Simulation summary

formula	space group	system	functional	remark	result	experimental value
Rb₂ThI₄Br₂	C2/m	-	r²SCAN+rVV10	-	energy above the convex hull 15 meV atom⁻¹; cohesive energy of the solid 3.59 eV/atom; mass per unit volume 4.64 g/cc; ΔEf with SOC -1.712 eV/atom	-
MgPtAsO₆	P3̄1c	-	r2SCAN	-	nearest-neighbour As–O distance 1.84 Å; nearest-neighbour Pt–O distance 1.97 Å; nearest-neighbour Mg–O distance 2.12 Å	-
La₃Sn	Pnma	NM calculation	r2SCAN	-	mass per unit volume 6.25 g/cc; cohesive energy of the solid 4.26 eV/atom; DOS(EF) 1.172 per eV per atom	-
CaCoCu₂	R3m	-	HSE06	-	calculated band gap Eg 0.00 eV	-
CH₈N₁₀	P1̄	-	r²SCAN+SOC	-	r²SCAN bandgap including SOC 4.94 eV	-
cubic titanium disulfide	-	-	LDA	-	formation energy -1.45 eV/atom	TiS2 (A (low-temperature solid), P-3m1): formation enthalpy -407.1 kJ/mol (298 K)
L21 YAu₂In	-	-	vdW-DF2	-	electronic density of states near the Fermi level (within about 0.2 eV) 0.519 states/eV per atom	-
MgNi₂SbO₆	R3	-	r²SCAN+U	-	total magnetic moment per atom 0.30 Bohr magnetons per atom	-
Ca₂NpN₃	C2/m	-	r2SCAN	-	local magnetic moment on Np 2.00 Bohr magnetons	-
Sc₂PtAuGe₂	P3m1	-	r2SCAN	-	Eliashberg coupling constant λ 0.29; share of the total EPC constant due to the three lowest-frequency phonon branches 33 %; superconducting Tc 0.00 K; anisotropic Tc 0.00 K; phonon-enhanced Sommerfeld coefficient 5.2 mJ/(K² mol of formula units); spin-summed Fermi-level DOS 0.28 per eV per atom	-
Fe5Sb4	Imm2	-	r2SCAN	-	mass per unit volume 8.13 g/cc	-
Mg3HgS4	Pmn21	Mg vacancy, site 4b at 0.25 0.67 0.0	r²SCAN with HSE06 band edges	further charges may be stable	PL band width W(300 K) for electron capture by the -1 state 0.47 eV	-
ZrSe3	P21/m	-	r2SCAN	-	calculated direct band gap 1.03 eV	-
Be₂GeSiP₄	I4̄	-	r2SCAN	signs depend on the cell's orientation	second harmonic generation (SHG) coefficient d14 26.6 pm/V; second harmonic generation (SHG) coefficient d31 -1.04 pm/V	-
C11H14ClNO3S	P-1	-	r²SCAN+rVV10 shifted to the HSE06 gap	-	n (λ = 589 nm, E at 50° to c) 1.60; index of refraction at 589 nm along a principal axis tilted 31° from a 1.75; refractive index at 589 nm in a direction 26° from the b axis 1.82	-
Mg2NiCuGe2	Ibam	-	r2SCAN	-	shear modulus G 40.6 GPa; elastic modulus (E) 105 GPa; Poisson ratio 0.30; mass per unit volume 5.48 g/cc; bulk modulus of elasticity 86.2 GPa; A^U 0.13	-
HfZrO4	Pc	Y on Zr's site next to a vacancy of O, an ordered alloy	PBE0	-	trap level Et − Ev (2+/+) 0.80 eV; trap level Et − Ev (+/0) 4.26 eV; trap level Et − Ev (0/−) 4.79 eV; trap level Et − Ev (−/3−) 5.68 eV	-
AgMn2InTe4	I-42m	at 300 K	r²SCAN+rVV10	-	lattice thermal conductivity along the a axis within a single 100 nm grain 1.4 W m⁻¹ K⁻¹; b-axis κph within one 100 nm crystallite 1.4 W m⁻¹ K⁻¹; κL along c in a single 100 nm grain 1.3 W m⁻¹ K⁻¹	-
BaAgIn₂Sn	I4mm	-	r2SCAN	-	volume-normalised absorption cross-section of a small spherical particle in water over 400–700 nm 13 μm²/μm³; volume-normalised absorption cross-section of a small spherical particle in water over 700–1350 nm 4.7 μm²/μm³	-
B₂Sc₃N₄P	I4̄m2	-	PBEsol	-	formation energy -1.01 eV/atom	-
CdSiN₂	Pmc2₁	-	r2SCAN	-	calculated band gap Eg 1.54 eV	-
Zn₂SnSiN₄	Pmn2₁	-	r2SCAN	-	shear modulus G 92.5 GPa; elastic modulus (E) 237 GPa; Poisson ratio 0.28; mass per unit volume 5.90 g/cc; bulk modulus of elasticity 181 GPa; A^U 0.19	-
Sr9Cu2Zn4O14	C2/m	electrons	r²SCAN+SOC	-	Seebeck coefficient at 900 K and a carrier concentration of 1e+18 cm⁻³ -574 uV/K; Seebeck coefficient at 900 K and a carrier concentration of 1e+19 cm⁻³ -376 uV/K; Seebeck coefficient at 900 K and a carrier concentration of 1e+20 cm⁻³ -183 uV/K	-
Li₂BaSi	Pmmn	-	r²SCAN+SOC	The undoped crystal's own electrons and holes change the coefficient by 10 μV/K or more up to 10²⁰ per cm³ at 300 K, up to 10²⁰ at 600 K and up to 10²⁰ at 900 K, and the second set's often at heavier doping and lower temperature too. Those values hang on the overlap, and on giving electrons and holes the same relaxation time. r2SCAN can close a real gap. HSE06 gives these bands no gap	S_undoped(300 K) 13 uV/K; S_undoped(600 K) 13 uV/K; S_undoped(900 K) 9 uV/K	-
tellurium trioxide (TeO₃)	Fd3̄m	-	HSE06	-	calculated direct band gap 2.56 eV; calculated band gap with SOC 2.19 eV	TeO3 (VF3-type rhombohedral (phase I, beta-TeO3), R-3c): band gap 3.25 eV (powder)
MnMoF₆	P1̄	-	HSE06	-	calculated band gap Eg 2.28 eV	-
Bi₃SbAs₄	Pm3̄m	-	r²SCAN+rVV10	-	number of electrons in occupied 6s states per Bi atom 1.9; occupied Bi 6s band center relative to the Fermi level -10.93 eV; number of electrons in occupied 6p states per Bi atom 2.6; occupied Bi 6p band center relative to the Fermi level -3.84 eV; number of electrons in occupied 5s states per Sb atom 1.8; occupied Sb 5s band center relative to the Fermi level -8.96 eV	-
HgCdTe₂	P3m1	V_Cd center, under the most favorable growth conditions for the defect	r²SCAN+rVV10 with HSE06 band edges	further charges may be stable	defect formation energy of the +4 charge state for EF at the valence band edge 2.13 eV; defect formation energy of the +3 charge state for EF at the valence band edge 1.74 eV; defect formation energy of the +2 charge state for EF at the valence band edge 1.28 eV; defect formation energy of the 0 charge state for EF at the valence band edge 1.54 eV; defect formation energy of the -1 charge state for EF at the valence band edge 1.64 eV; defect formation energy of the -2 charge state for EF at the valence band edge 1.81 eV	-
Fe14IrGe	Cmmm	-	r2SCAN	-	N(EF) with SOC 0.55 per eV per atom	-
RbV(SO4)2	R-3	-	r²SCAN+U	-	energy above the convex hull 0.0 meV atom⁻¹; mass per unit volume 3.25 g/cc	-
La₂Ni₅Cu₅	Pmmm	-	r2SCAN	-	color coordinate L* 82; a* coordinate in CIELAB color space -1; CIELAB b* 4; chroma (C*ab) 4	-
IGZO (InGaZnO₄)	P2/m	(N_O–V_Zn) defect complex, chemically ordered alloy	HSE06	N_O–v_Zn can rearrange into a lower defect	magnetic moment (q = -2) 1 Bohr magnetons	-